compound	space group	case	method	remark	computed lowest direct band-gap energy E_dir [eV]	experimental value
HfWO5	No. 8	+1% biaxial strain in the (100) plane	DFT (PBEsol)	-	0.860	-
ordered Mg0.5Zn0.5O	No. 187	(11-20) facet, 3.5 Å film	HSE06@PBE	-	4.170	Mg0.5Zn0.5O (alloy, P63mc): band gap = 4.5 eV (film)
indium(II) telluride	-	two-dimensional structure	HSE06@PBE	-	2.356	-
CaMg2P2	P-3m1	-	GW (G₀W₀@PBEsol)	-	3.248	-
BGaP2	No. 160	-	HSE06@PBE	-	2.099	-
γ-trigermanium tetranitride	-	-	HSE06@PBE	-	3.140	-
barium hydride nitride	No. 166	-0.5% biaxial strain in the (0001) plane	RPBE	-	1.592	-
2H-copper(I) gallium oxide	No. 194	-	PBE0	-	4.569	CuGaO2 (Pna21): optical gap = 1.47 eV (at an unstated temperature, by diffuse reflectance, on a powder)
orthorhombic germanium(II) sulfide	-	two-dimensional structure, 1 layer	HSE06@PBE	-	2.482	bulk GeS (Pnma): smallest direct gap = 1.6 eV (single crystal, room-temperature absorption)
platinous sulfide	No. 131	+3% uniaxial strain along [001]	DFT (PBEsol)	-	0.310	unstrained PtS (tetragonal, B17, P42/mmc): optical gap = 0.8 eV (polycrystal)
B2AsSb	No. 115	-	GW (G₀W₀@PBEsol)	-	1.367	-
SnPtS2Se2	No. 6	two-dimensional structure, 1 layer	PBE+D3(BJ)	-	1.366	-
ordered Cd0.5Zn0.5S	No. 115	-2.4% biaxial strain in the (001) plane	PBE+D3(BJ)	-	1.578	-
β-trilithium nitride	-	-	HSE06@PBE	-	3.336	-
ZrNbBSi	No. 160	(11-20) facet, 3.4 Å film	RPBE	doubtful: the gap is so narrow that the bands may be crossed or inverted	0.051	-
TiSi2C3	P3m1	-0.75% biaxial strain in the (0001) plane	hybrid DFT (HSE06)	-	2.067	-